First-principles data

| Compound | Space group | Case | Theory | Result | experiment |
|---|---|---|---|---|---|
| Ba3Rh2RuO9 | No. 160 | (10-11) face, outermost layer Ba, subsurface O, 2 O and Ru | r2SCAN meta-GGA | work function Φ 3.8 eV | - |
| L12 ScGa3 | Pm-3m | - | r2SCAN meta-GGA | intraband plasma frequency Ω_p 7.1 eV; root mean square electron velocity on the Fermi surface 0.85 ×10⁶ m/s; D(E_F) including both spins 0.45 per eV per atom; electron–phonon mass-enhancement parameter λ 0.57; transport electron-phonon coupling constant 0.58; λ_tr-weighted median phonon energy 17 meV | electron–phonon coupling constant = 0.45 (by McMillan's formula, inverted McMillan formula from Tc and the Debye temperature) |